Rb₂Ba₂NpO₆ (space group C2/m) / r2SCAN meta-GGA / E_above_hull 21 meV/atom / E_coh 5.18 eV per atom / mass density 5.31 g/cm3 / formation energy per atom including spin-orbit coupling -2.754 eV per atom
K₂AuCuS₂ (space group C2/m) / r2SCAN meta-GGA / total (electronic + ionic) dielectric constant 8.9
C₅H₁₂N₈O₈ (space group I4̄) / r2SCAN+rVV10 / bulk modulus B 20 GPa
cubic ZrOS(100) with a cubic PbS(100) overlayer / r2SCAN+rVV10 / ideal work of separation 1.21 J/m2 / shortest distance across the interface 2.51 angstrom / interface dipole 0.26 eV
Y₂Pt₃Sn₅ (space group Ibam) / r2SCAN meta-GGA / Sn 5p PDOS per atom integrated over occupied states 2.7 / Sn 5p-band center vs. EF (occupied states) -3.92 eV
GeO₂ (space group Cc) / r2SCAN shifted to the HSE06 gap / principal refractive index at 589 nm (axis inclined 35° to c) 1.59 / b-axis refractive index at 589 nm 1.60 / n(589 nm) at 36° from the a axis 1.62; vs experimental value: GeO2 (P3221): refractive index 1.695 (single crystal, at 589 nm, in the basal plane, polarizing microscope)
CoCrCl6 (space group C2) / r2SCAN+U+rVV10 / cell volume per atom 21.3 Å³ per atom
angelellite (Fe₄O₃(AsO₄)₂) (space group P1̄), 600 K / r2SCAN+U / median phonon mean free path for heat conduction 20 nm / median group velocity vg of the heat carriers 3.5 km/s / thermal-conductivity-weighted median phonon lifetime 5.1 ps
Ca₂Ni₃RhSb₄ (space group P4̄m2) / r2SCAN meta-GGA / calculated bandgap 0.00 eV
Y₃Ru₂Si₃ (space group Cmcm) / r2SCAN meta-GGA / reflectance at 450 nm 41 % / reflectance at 550 nm 42 % / reflectance at 633 nm 43 % / reflectance at 650 nm 43 %
Zr6AlGa2N3 (space group C2/m) / HSE06 hybrid DFT / vL (polycrystal) 6.447 km/s / transverse elastic wave velocity in the polycrystal 3.697 km/s / Debye temperature (elastic) 484.7 K
MgPd₂Cu (100) surface (space group Fm3̄m), top layer half a layer of Pd, then MgCu / r2SCAN meta-GGA / surface energy per unit area 1.73 J/m2